{"formula": "monoclinic barium phosphide (BaP3)", "sg": "C2/m, No. 12", "xc": "r²SCAN+rVV10", "volume [Å³/atom]": 24.6}
{"formula": "hexagonal intermetallic TiAg3", "sg": "P63/mmc, No. 194", "xc": "HSE", "remark": "doubtful", "volume [Å³/atom]": 17.7}
{"formula": "orthorhombic aluminum vanadium oxide (AlVO4)", "sg": "Cmcm, No. 63", "xc": "AM05", "volume [Å³/atom]": 10.9}
{"formula": "orthorhombic BaSi2", "sg": "Pnma, No. 62", "case": "(100) biaxial strain, ε = +1.2%", "expt.": "unstrained BaSi2 (Pnma): volume 29.03 Å³/atom (diffraction)", "xc": "r²SCAN", "volume [Å³/atom]": 29.9}
{"formula": "trigonal cesium sodium chloride (CsNa2Cl3)", "sg": "P-3m1, No. 164", "xc": "LDA", "volume [Å³/atom]": 25.2}
{"formula": "trigonal barium platinum bismuth oxide (BaPtBiO6)", "sg": "P312, No. 149", "case": "uniaxial [11-20] strain of +1%", "xc": "r²SCAN", "volume [Å³/atom]": 16.5}
{"formula": "bcc Mo", "case": "uniaxial [001] strain of -2.4%", "expt.": "unstrained Mo (Im-3m): volume 15.59 Å³/atom (diffraction)", "xc": "spline MEAM (force field)", "volume [Å³/atom]": 15.7}
{"formula": "orthorhombic intermetallic Y5Ni2Al3", "sg": "Cmcm, No. 63", "xc": "r²SCAN", "volume [Å³/atom]": 22.8}
{"formula": "Li3GaP2", "sg": "Ibam", "xc": "r²SCAN", "volume [Å³/atom]": 16.5}
{"formula": "La2Pt4Al3", "sg": "Cmce", "xc": "r²SCAN", "volume [Å³/atom]": 19.1}
{"formula": "orthorhombic aluminum vanadium oxide (AlV2O4)", "sg": "Cmmm, No. 65", "expt.": "AlV2O4 (Fd-3m): volume 9.82 Å³/atom (diffraction)", "xc": "r²SCAN", "volume [Å³/atom]": 10.1}
{"formula": "Ba2MnNbO6", "sg": "Fm-3m", "xc": "r²SCAN", "remark": "not the ground state", "volume [Å³/atom]": 13.3}
{"formula": "beta-Ba2TiO4", "expt.": "volume 17.65 Å³/atom (diffraction)", "xc": "revPBE+D3", "volume [Å³/atom]": 17.8}
{"formula": "monoclinic Ra2CdO2Cl2", "sg": "C2/m, No. 12", "xc": "r²SCAN+rVV10", "volume [Å³/atom]": 25.2}
{"formula": "monoclinic LaCrO4Cl", "sg": "C2/m, No. 12", "xc": "r²SCAN", "volume [Å³/atom]": 18.2}
{"formula": "orthorhombic intermetallic Sr4PdIn3", "sg": "Pmm2, No. 25", "xc": "r²SCAN", "volume [Å³/atom]": 34.0}
{"formula": "orthorhombic bismuth nickel uranium oxide (Bi2NiUO8)", "sg": "Cmmm, No. 65", "xc": "r²SCAN+U", "volume [Å³/atom]": 14.0}
{"formula": "cubic intermetallic FeCo7", "sg": "Fm-3m, No. 225", "xc": "r²SCAN", "volume [Å³/atom]": 11.0}
{"formula": "orthorhombic strontium hafnium oxide (SrHfO3)", "sg": "Cmcm, No. 63", "case": "(001) biaxial strain, ε = +1.5%", "xc": "MACE-MPA-0+D3(BJ) (machine-learned potential)", "volume [Å³/atom]": 13.8}
{"formula": "monoclinic Ag2Al2S3Te", "sg": "C2, No. 5", "case": "uniaxial [001] strain of +0.8%", "xc": "PET-MAD-S 1.6 (machine-learned potential)", "volume [Å³/atom]": 23.4}
{"formula": "cubic intermetallic Cr6IrRh", "sg": "Pm-3, No. 200", "case": "(001) biaxial strain, ε = +2%", "xc": "r²SCAN", "volume [Å³/atom]": 12.4}
{"formula": "tetragonal intermetallic TaNbMn2Ni4", "sg": "P4/mmm, No. 123", "case": "uniaxial [001] strain of -1%", "xc": "MACE-MPA-0 (machine-learned potential)", "volume [Å³/atom]": 12.9}
{"formula": "WMo2N3", "sg": "Cm", "xc": "r²SCAN", "volume [Å³/atom]": 10.9}
{"formula": "monoclinic niobium oxide (NbO2)", "sg": "P21/c, No. 14", "expt.": "NbO2 (I41/a): volume 11.72 Å³/atom (diffraction)", "xc": "r²SCAN", "volume [Å³/atom]": 10.8}
{"formula": "orthorhombic lithium gallium sulfide (LiGaS2)", "sg": "Pmn21, No. 31", "expt.": "LiGaS2 (Pna21): volume 19.90 Å³/atom (diffraction)", "xc": "SOGGA", "volume [Å³/atom]": 19.7}
{"formula": "orthorhombic intermetallic Mg8TiHg5Zn2", "sg": "Pmm2, No. 25", "xc": "r²SCAN", "volume [Å³/atom]": 19.5}
{"formula": "Zr3Se2", "sg": "I4/mmm", "case": "at 3 GPa", "xc": "r²SCAN+D3(BJ)-ATM", "volume [Å³/atom]": 20.7}
{"formula": "Heusler Co2MnGa", "sg": "Fm-3m, No. 225", "xc": "r²SCAN", "volume [Å³/atom]": 11.4}
{"formula": "Ag2Au6Ga", "sg": "Immm", "xc": "r²SCAN", "volume [Å³/atom]": 19.7}
{"formula": "monoclinic magnesium palladium arsenide (MgPd8As2)", "sg": "Cm, No. 8", "xc": "r²SCAN", "volume [Å³/atom]": 15.6}
{"formula": "tetragonal NbO(AsO4)", "sg": "P4/n, No. 85", "xc": "r²SCAN", "volume [Å³/atom]": 12.6}
{"formula": "monoclinic intermetallic Ca2NiPtGa", "sg": "Cm, No. 8", "xc": "HSE", "volume [Å³/atom]": 20.5}